Calculated properties

compound	space group	measured	method	result
KCuThS3	Cmcm	band gap = 2.95 eV (optical measurement)	r2SCAN	calculated smallest direct gap 2.28 eV
GaBF4	Pbcn	-	r²SCAN+rVV10	net magnetization 0.0 Bohr magnetons per atom
ThNiGeSi	Cmcm	-	PBEsol	crystallographic density D_x 9.24 g/cc; total DOS at the Fermi energy 0.32 per eV per atom
Ag3BS3	R3c	-	r2SCAN	net magnetization 0.0 Bohr magnetons per atom
MgBeSiO4	I-4	-	r2SCAN	crystallographic density D_x 2.85 g/cc
Ra3Al2Sn2	Immm	-	r2SCAN	formation energy -0.5 eV atom⁻¹
LaPtSi2	Immm	-	r2SCAN	atomic volume 20 A^3/atom
ScBeGe	P63/mmc	-	r2SCAN	bulk modulus 101 GPa